Zr$_2$N$_2$Se in P6$_3$/mmc; r2SCAN+rVV10; lowest optical vibration 73 cm⁻¹; highest vibration at Γ, with the longitudinal shift 664 cm⁻¹; total width of the hyperbolic ranges 124 cm⁻¹
K3NaCr2O8 in P-3m1; PBE; density 2.64 g/cm³; energy above competing phases -6 meV/atom; cohesive energy 4.67 eV/atom [lab value: density = 2.767 g/cm³ (hexagonal)]
W$_2$Se$_3$S in Cm, nanosheet, 1 monolayer; PET-MAD-S 1.6+D3(BJ) (machine-learned potential); cleavage energy 0.5 J/m²
Sc$_2$Ni$_3$Si$_4$ in Cmce; PBE; bulk modulus 146 GPa
LuHf$_2$CN in P3m1; r²SCAN; largest atomic moment 0.05 μB; magnetisation 0.06 T; size of the spin polarisation at Fermi level 68 %; lead of parallel spins over the best other order 7.8 meV per magnetic atom
AgBiTe2 in P63mc; r2SCAN+rVV10; shear modulus 14 GPa; Young's modulus 38 GPa
ScAlN$_2$ in P3m1, (0001) in-plane biaxial strain of +1.2%; PBEsol; strain normal to the (0001) plane -1.996 %
LiCu$_2$ in I4/mmm; r²SCAN; net moment 0.0 μB per atom
BaIn2Te4 in P4/nbm; r²SCAN; density 5.37 g/cm³; energy above competing phases -53 meV/atom; cohesive energy 3.26 eV/atom
ZrV$_2$H$_3$ in P4/nmm; r²SCAN; density 5.73 g/cm³; energy above competing phases 50 meV/atom; cohesive energy 4.03 eV/atom; states at Fermi level 0.38 per eV per atom
YAgO$_2$ in P6$_3$/mmc; HSE06; volume 14 Å³ per atom
SiPH$_6$I in Cmc2$_1$; r2SCAN+D4; energy of formation -0.1 eV per atom
Cs$_4$Zn$_7$Te$_5$O$_{24}$ in P312; r2SCAN+rVV10; bulk modulus 56 GPa
Ag2FeGaS4 in I-4; r2SCAN+rVV10; density 4.63 g/cm³; energy above competing phases 33 meV/atom; cohesive energy 3.82 eV/atom
CaAu$_5$ in F$\bar{4}$3m; r²SCAN; lattice constant a 7.794 Å; density 14.38 g/cm³; mean distance to the nearest neighbour 2.910 Å [lab value: a = 7.747 Å (powder)]
NaOCN (sodium cyanate) in R3m; r²SCAN; energy of formation -1.0 eV per atom [lab value: formation enthalpy = -405 kJ/mol (298.15 K, critically evaluated thermochemical data)]